Computed values

Compound, Space group, Case, Functional, Remark, Result, measured
rock-salt InAs, No. 225, "substitutional gold on the indium site, site fraction 1/27", r2SCAN, doubtful, DOS near EF (about ±0.4 eV) 0.435 states/eV per atom, -
tetragonal LaAlSi, No. 109, -, r2SCAN, -, "ε″ (interband, 3 eV) 14; ε″ (interband, 5 eV) 8.6", -
YCoRu2Ga4, R-3m, -, r2SCAN, -, electric field gradient (EFG) Vzz at yttrium nuclei -0.68 ×10²¹ V/m²; (Vxx − Vyy)/Vzz at the Y site 0.02; electric field gradient (EFG) Vzz at cobalt nuclei -2.01 ×10²¹ V/m²; (Vxx − Vyy)/Vzz at the Co site 0.03; abs(CQ) for Co 20.4 MHz; highest nuclear quadrupole resonance frequency of cobalt 4.36 MHz, -
tetragonal Sc5Ni2Bi, No. 140, -, r2SCAN, -, G-modulus 16.1 GPa; E 44.0 GPa; Poisson's ratio 0.37; volumetric mass density 5.53 g/cm^3; modulus of hydrostatic compression 51.6 GPa; universal elastic anisotropy (AU) 8.8, -
tetragonal MgNi2Al, No. 123, +2.25% uniaxial deformation along [110], MACE-MPA-0 (machine-learned potential), without LO-TO splitting, ω_max(Γ) 303 cm-1, -
Cs2AgNbS4, Fddd, -, r²SCAN+rVV10, -, per-axis rms displacement of Cs atoms from equilibrium at 0 K 0.053 Å; per-axis rms displacement of Ag atoms from equilibrium at 0 K 0.053 Å; per-axis rms displacement of Nb atoms from equilibrium at 0 K 0.041 Å; per-axis rms displacement of S atoms from equilibrium at 0 K 0.061 Å, -
cubic CaMgIn2, No. 225, -, r2SCAN, -, mean Bader atomic volume of calcium 14.7 Å3; mean Bader atomic volume of magnesium 8.7 Å3; mean Bader atomic volume of indium 38.7 Å3, -
tetragonal SnSe, No. 139, P = 2 GPa, rVV10, -, wavenumber of the lowest-lying optical phonon at the Brillouin zone centre (negative if imaginary) 35.76 cm-1, -
cubic AlF3, No. 204, -, r2SCAN, -, formation energy per atom -3.9 eV per atom, "AlF3 (hexagonal, R-3c): formation enthalpy = -3.8972 eV/atom (298 K)"
Co3Ga2Ge, Cmmm, -, vdW-DF2, -, DOS near EF (about ±0.2 eV) 0.556 states/eV per atom; spin polarization near the Fermi level 31.55 %; largest local magnetic moment (spin contribution) 0.585 Bohr magnetons, -
tetragonal V2Pd, No. 129, -, r2SCAN, -, cell volume per atom 14 A^3/atom, -
monoclinic InGaPBi, No. 9, -, PBEsol, without LO-TO splitting, ω_max(Γ) 339 cm-1, -
monoclinic SrGa2Si2O8, No. 14, "missing oxygen atom, Wyckoff 4e, fractional coordinates (0.01, 0.07, 0.31), defect formation energy minimized over allowed chemical potentials", r²SCAN with HSE06 band edges, further charges may be stable, "E_f(q = +2, EF = E_VBM) -3.96 eV; E_f(q = +1, EF = E_VBM) -0.47 eV; E_f(q = 0, EF = E_VBM) 1.41 eV", -
rhombohedral CsSbCl6, No. 148, (0001) plane strained biaxially by +1.2%, HSE06+BSE, -, binding energy E_bind of the lowest momentum-direct exciton 2.123 eV; excitation energy of the lowest-lying bright excitonic state 1.930 eV, -
Cu (interstitial) at the boundary between the GaAs layer and the underlying Ge(110), -, 1.46×10¹⁴/cm², HSE06, another sort of site lies lower, relative energy of an interstitial in bulk germanium (main interface site as zero) 0.01 eV; relative energy E_rel on a lattice site in the 1st atomic plane of Ge (main interface site taken as zero) -0.17 eV; energy of an interstitial at the interface relative to the main interface site 0.00 eV; interstitial energy in the GaAs interior with respect to the main interface site 0.21 eV, -
monoclinic Ga2S3, Cc, -, r2SCAN, -, V(300 K) 22.21 A^3/atom; density at room temperature 3.52 g/cm^3; static bulk modulus 36 GPa, "volume = 21.34 Å³/atom (294 K, diffraction), density = 3.65 g/cm³ (298 K), bulk modulus = 49 GPa (powder, high-pressure X-ray diffraction data of Lai et al.)"
cubic NbFe4Sn, No. 216, -, r2SCAN, -, L* 80; CIELAB a* 1; CIE b* 3; chroma (C*ab) 3, -
orthorhombic Fe3Ni2Rh3, No. 71, -, r2SCAN, -, Fe 3d electron count per atom (filled states) 6.4; mean energy of the filled iron 3d states measured from the Fermi level -3.94 eV; Ni 3d electron count per atom (filled states) 8.8; mean energy of the filled nickel 3d states measured from the Fermi level -2.25 eV; Rh 4d electron count per atom (filled states) 8.4; mean energy of the filled rhodium 4d states measured from the Fermi level -3.22 eV, -
monoclinic La2Si2O7, No. 12, "substitutional arsenic on the silicon site, Δμ at the growth limit of lowest defect ΔHf", r²SCAN with HSE06 band edges, -, midgap formation energy 1.07 eV, -
orthorhombic BaSi2O2N2, No. 60, substitutional potassium on the barium site, r²SCAN with HSE06 band edges, further charges may be stable, emission FWHM at room temperature for electron capture in charge state 0 0.71 eV, -
L12 FePd3, No. 221, -, PBEsol, -, a-axis lattice constant 3.831 Å; volumetric mass density 11.07 g/cm^3; mean nearest-neighbor separation 2.709 Å; min. Pd–1NN distance 2.709 Å; distance from Pd to its farthest first-shell neighbor 2.709 Å, "a = 3.854 Å (AuCu3 type, 296 K, partially ordered, 12% Pd on Fe sites, X-ray powder diffraction)"
AcInPuO6, P-31c, -, r2SCAN, -, electron effective mass for density of states calculations 17 m_0; effective density of states at the conduction band edge at room temperature 1.8e+21 cm⁻³; gap to the next-higher conduction band in the same spin channel 0.00 eV; energy offset to the CBM of the other spin channel 0.66 eV; hole eff. mass 6.4 m_0; hole density-of-states effective mass 8.2 m_0, -
tetragonal Hf3Cu2, No. 139, -, r2SCAN, -, "ε″ (interband, 0.5 eV) 80; ε″ (interband, 0.75 eV) 68; ε″ (interband, 1 eV) 31; ε″ (interband, 1.25 eV) 14; ε″ (interband, 1.5 eV) 13; ε″ (interband, 2 eV) 26", -
orthorhombic Al2O3, No. 60, -, r2SCAN, -, electric field gradient (EFG) Vzz at aluminum nuclei 1.29 ×10²¹ V/m²; (Vxx − Vyy)/Vzz at the Al site 0.69; abs(CQ) for Al 4.58 MHz; highest nuclear quadrupole resonance frequency of aluminum 1.28 MHz, "Al2O3 (C2/m): quadrupole coupling = 6.4 MHz (for Al, for ²⁷Al at the tetrahedral site, the larger of two, by nuclear magnetic resonance, on a mixture with corundum)"